Simulation summary

r2SCAN run on Ni3Sn-type Ti3In finished: frequency of the lowest Γ-point optical mode (negative values denote imaginary frequencies) = 90.48 cm-1
r2SCAN run on trigonal Ba2H3Br (P-3m1) finished: orientation-averaged linear expansion coefficient α(300 K) = 24.0 ppm/°C, Grüneisen parameter γ at room temperature = 1.61, thermal pressure coefficient at room temperature = 2.1 MPa/K, zero-point volume expansion = 1.90 % of volume, equilibrium volume at room temperature = 22.62 Å³/atom, theoretical density at a temperature of 300 K = 4.37 g cm⁻³ [experimental value: volume 21.56 Å³/atom (diffraction)]
DD-RSH-CAM run on Sr3P6O6N8 (P-3), Li on Sr's site, site 2d at 1/3 2/3 0.12 (remark: further charges may be stable) finished: charge-state transition level (0/1-) referenced to the VBM = 1.19 eV, charge-state transition level (0/1-) under the CBM = 6.19 eV
r2SCAN run on cubic scandium ruthenium iridium silicide ScRuIrSi (F-43m), recoil-free γ-ray resonance absorption by iridium-193 finished: δ(Ir) relative to metallic Ir = -0.32 mm/s, iridium quadrupole splitting Δ = 0.00 mm/s
r2SCAN run on rhombohedral lanthanum rhodium iridium nitride La6RhIr2N (R3) finished: ρλ along the worst axis = 141 ×10⁻¹⁶ Ω m²
r²SCAN with HSE06 band edges run on monoclinic calcium tantalum oxide Ca4Ta2O9 (P2_1/c), vanadium dopant on a tantalum site, crystallographic site 4e, x/a = 0.17, y/b = 0.51, z/c = 0.34 (remark: further charges may be stable) finished: charge-state transition level (0/1-) referenced to the VBM = 3.35 eV, charge-state transition level (0/1-) under the CBM = 2.23 eV, charge-state transition level (1-/2-) referenced to the VBM = 4.24 eV, charge-state transition level (1-/2-) under the CBM = 1.34 eV, charge-state transition level (2-/3-) referenced to the VBM = 5.23 eV, charge-state transition level (2-/3-) under the CBM = 0.35 eV
r2SCAN run on orthorhombic Ni-Pt compound Ni7Pt5 (C222) finished: DOS(EF) (with SOC) = 0.76 per eV per atom, cohesive energy per atom with spin-orbit coupling (SOC) = 4.88 eV atom⁻¹
PBEsol run on trigonal strontium magnesium gold germanide SrMgAu2Ge2 (P-3m1), (11-20) slab, t_film = 6.6 Å finished: vacuum work function = 3.53 eV
SevenNet-l3i5 (machine-learned potential) run on cubic lithium nickel carbide LiNi3C (Pm-3m) finished: longitudinal wave velocity of the polycrystalline aggregate = 6.205 km/s, polycrystalline shear wave velocity = 2.891 km/s, ΘD (elastic) = 441.5 K
HSE06 with spin–orbit coupling run on Ba2Sr(BO3)2 (C2/m), electrons finished: 300 K Seebeck coefficient when doped to 1e+18 carriers per cubic centimeter = -438 uV/K, 300 K Seebeck coefficient when doped to 1e+19 carriers per cubic centimeter = -245 uV/K, 300 K Seebeck coefficient when doped to 1e+20 carriers per cubic centimeter = -88 uV/K, 300 K Seebeck coefficient when doped to 1e+21 carriers per cubic centimeter = -22 uV/K
r2SCAN run on orthorhombic magnesium platinum neptunium oxide Mg2PtNpO8 (Cmmm) finished: total magnetic moment per atom = 0.00 Bohr magnetons per atom
Boltzmann equation in r²SCAN run on Cu2GeTe2S (Cmc21) (remark: without scattering by electrons) finished: r2SCAN anisotropy ratio (max/min) of the lattice thermal conductivity κL at room temperature = 1.16, smallest principal value of the lattice thermal conductivity tensor at room temperature calculated with the r²SCAN functional = 3.55 W/(m K), mean κ_lat at room temperature obtained by solving the phonon Boltzmann equation with r2SCAN force constants = 3.87 W/(m K)